Simulation summary

With Stillinger-Weber (force field), we obtain for ordered Cd0.75Zn0.25S0.75Te0.25 [P3m1, trigonal] (at 2 GPa) a volume per atom of 25 Å^3/atom.
With r2SCAN, we obtain for delafossite AlCuO2 [R-3m, rhombohedral] an elastic stiffness C11 of 319 GPa, an elastic stiffness C12 of 81.3 GPa, an elastic stiffness C13 of 90.8 GPa, an elastic stiffness C33 of 598 GPa, an elastic stiffness C44 of 42.0 GPa and an elastic stiffness C14 of 2.1 GPa.
Calculations on Cs3O4Sb [Pnma, orthorhombic] with r2SCAN+rVV10 shifted to the HSE06 gap yield a RI at 589 nm (along a) of 1.74, an index of refraction along b at a wavelength of 589 nm of 1.74 and a c-axis refractive index at 589 nm of 1.75.
Calculations on non-crystalline Ti-doped SiO2 (15 cation % Ti) with r2SCAN+rVV10 (remark: a learned potential made the glass; this method failed its lab check; its conductivities tend to be low) yield a vibrational thermal conductivity at 100 K in the Allen–Feldman model of 0.468 W/m-K, a vibrational thermal conductivity at 150 K in the Allen–Feldman model of 0.635 W/m-K, a vibrational thermal conductivity at 200 K in the Allen–Feldman model of 0.748 W/m-K, a vibrational thermal conductivity at 250 K in the Allen–Feldman model of 0.829 W/m-K, a vibrational thermal conductivity at 400 K in the Allen–Feldman model of 0.975 W/m-K and a vibrational thermal conductivity at 500 K in the Allen–Feldman model of 1.03 W/m-K.
With HSE06 + SOC, we obtain for hole transport in HO8Rb3Se2 [C2/c, monoclinic] (remark: The holes are so heavy that they may hop rather than move in bands, which the calculation assumes) an absolute Seebeck coefficient S(T = 300 K) at doping level N = 1e+18 cm⁻³ of 705 μV/K, an absolute Seebeck coefficient S(T = 300 K) at doping level N = 1e+19 cm⁻³ of 507 μV/K and an absolute Seebeck coefficient S(T = 300 K) at doping level N = 1e+20 cm⁻³ of 309 μV/K.
With r2SCAN+rVV10, we obtain for non-crystalline tin germanium indium oxide (Sn0.43Ge0.29In0.28O1.86) (remark: a learned potential made the glass) a harmonic specific heat at 500 K of 0.471 J/(g K) and a harmonic specific heat at 600 K of 0.488 J/(g K).
With r2SCAN+rVV10, we obtain for antiperovskite Co4N (ε_biax = +2.4% in the (001) plane) an average DOS within approximately ±0.2 eV of the Fermi level of 0.929 states/eV per atom, a spin polarization near EF of -78.70 %, a highest spin magnetic moment among all atomic sites of 2.115 μ_B, an energy relative to the unstrained structure of 16.10 meV atom⁻¹ and an average in-plane normal stress (+ tensile, − compressive) of 10.18 GPa. As measured, Co4N (Pm-3m) has an ordered moment of 1.75 μB (film, for Co, 17 K, polarised neutron reflectivity at 0.5 T).
With LDA, we obtain for AsF5Fr2O [I4mm, tetragonal] (uniaxial ε_[110] = -2.4%, ε⊥ = 0) a mh* (harmonic average over directions) of 1.891 m_0.
Calculations on Pb2Se3Sn [P-3m1, trigonal] with vdW-DF-C09 yield an enthalpy of formation of -0.6 eV atom⁻¹.
Calculations on non-crystalline GeTeSe8 with r2SCAN+rVV10 (remark: a learned potential made the glass) yield a harmonic specific heat at 100 K of 0.217 J/(g K), a harmonic specific heat at 150 K of 0.253 J/(g K), a harmonic specific heat at 200 K of 0.271 J/(g K), a harmonic specific heat at 250 K of 0.280 J/(g K), a harmonic specific heat at 300 K of 0.286 J/(g K) and a harmonic specific heat at 400 K of 0.292 J/(g K).
With r2SCAN, we obtain for C3V2Zr2(100) [C2/m, monoclinic] (C termination above Zr) a workfunction of 5.3 eV.
With r2SCAN, we obtain for InPSZn [R3m, rhombohedral] (calculated at 300 K) a 100 × F_cubic/F_harmonic at classical thermal displacements of 19, a four-phonon scattering as a percentage of all scattering of heat-carrying phonons of 15 and a percentage of lattice thermal conductivity from wave-like tunnelling of 1.
Calculations on H6Li4Rh [R-3c, rhombohedral] with r2SCAN yield a volume-normalized absorption cross section of a small nanosphere in water (400–700 nm) of 30 μm²/μm³ and a volume-normalized absorption cross section of a small nanosphere in water (700–1350 nm) of 19 μm²/μm³.
Calculations on Te-site Sb in HKMg2Te2 [P4/mmm, tetragonal] with the study of a defect (r2SCAN+rVV10, against HSE06's band edges, with one trapped carrier's self-interaction removed) yield a formation energy of the defect with the Fermi level at mid-gap, under growth conditions that favour it of 0.87 eV.
Calculations on a neutral missing Hf atom in ordered Hf0.5Zr0.5O2 [I41md, tetragonal] (24 atoms/cell) with HSE06 yield an average outward relaxation of the first-neighbor shell around the defect of 0.018 Å and a largest displacement of a host atom of 0.275 Å.
Calculations on EuHO12P4 [P-1, triclinic] with HSE06 yield a calculated bandgap energy of 3.8 eV.